Computed values

Calculations on Ho2O3 in C2/m (at 300 K) with r²SCAN yield a size of cubic forces relative to harmonic forces in per cent for classical thermal motion of 15, a four-phonon percentage of the total scattering rate of heat-carrying phonons of 13 and a percentage of κ_lat carried by phonon coherences of 11.

With r²SCAN, we obtain for AuCuS₄ in P2/c, No. 13 an elastic stiffness constant C46 of -1.6 GPa.

With r²SCAN, we obtain for the (210) full-Heusler Co₂ScSi surface a work function φ of 3.71 eV.

Calculations on scandium monosilicide/F-terminated diamond(001) with r²SCAN yield an interface energy E_int of -2.54 J/m^2.

With GGA-PBEsol, we obtain for La₃SiN in Pnma, No. 62 an average volume per atom of 24.1 Å3/atom.

With r²SCAN, we obtain for CaLaMg4Pt2 in Amm2 a La 5d PDOS per atom integrated over occupied states of 2.7, a normalized first moment of the occupied La 5d projected density of states about EF of -2.03 eV, a La 4f PDOS per atom integrated over occupied states of 0.2, a normalized first moment of the occupied La 4f projected density of states about EF of -1.84 eV, a Pt 5d PDOS per atom integrated over occupied states of 9.4 and a normalized first moment of the occupied Pt 5d projected density of states about EF of -3.36 eV.

When C6H7ClCoN2O3 (P21/c) is measured, the volume is 10.84 Å³/atom (293 K, diffraction). Calculations on C₆H₇ClCoN₂O₃ in P2₁/c, No. 14 with r2SCAN+rVV10 yield an average volume per atom of 10.1 Å3/atom.

With r²SCAN, we obtain for Sr2PdZnN in P21/m a magnitude of the N quadrupole coupling constant of 1.09 MHz and a highest-frequency N NQR line of 0.949 MHz.

With r2SCAN+rVV10, we obtain for Ba2HgO2Br2 in C2/m an elastic stiffness constant C11 of 81.8 GPa, an elastic stiffness constant C12 of 29.6 GPa, an elastic stiffness constant C13 of 28.9 GPa, an elastic stiffness constant C22 of 61.9 GPa, an elastic stiffness constant C23 of 30.1 GPa and an elastic stiffness constant C33 of 52.0 GPa.

Calculations on LaGaSe2 in P21/m with r2SCAN+rVV10 yield an electron density-of-states effective mass of 0.39 m_e, an effective density of states in the conduction band at room temperature of 6.2e+18 cm^-3, an energy of the next conduction band above the lowest one of 1.08 eV, a hole effective mass of 0.30 m_e, a m*_DOS,h of 0.86 m_e and a NV (300 K) of 2e+19 cm^-3.

With r²SCAN, we obtain for RuSi in P2₁/c, No. 14 an elastic stiffness constant C44 of 129 GPa, an elastic stiffness constant C55 of 90.6 GPa, an elastic stiffness constant C66 of 132 GPa, an elastic stiffness constant C15 of 5.6 GPa, an elastic stiffness constant C25 of 15.2 GPa and an elastic stiffness constant C35 of -79.5 GPa.

Calculations on GaSc₂Ge in Amm2, No. 38 with r²SCAN yield an average QTAIM charge of Sc of 1.49 e, an average QTAIM charge of Ga of -1.30 e and an average QTAIM charge of Ge of -1.68 e.

With SOGGA, we obtain for the (001) TaGaO₄ surface in C2/m, No. 12 (t_film = 6.4 Å) a surface electron affinity of 2.99 eV.

With r2SCAN+U+rVV10, we obtain for Fr3Mn2Cl8 in C2/m an ωp of 0.79 eV, a Fermi-surface rms average of vF of 1.25 ×10⁵ m/s, a resistivity–mean free path product (ρλ) of 106 ×10⁻¹⁶ Ω m², an ωp,min of 0.25 eV, a largest principal plasma frequency of 1.12 eV and a best-axis ρλ of 59.1 ×10⁻¹⁶ Ω m².

With r2SCAN+rVV10, we obtain for TeSe in Cmcm, No. 63 a CIE 1976 lightness of 97, an a* value of 0.00, a b* (CIELAB color) of 1 and a C* of 1.

Calculations on half-Heusler IrNbGe in F4̄3m, No. 216 with r²SCAN yield an electron effective mass of 0.27 m_e.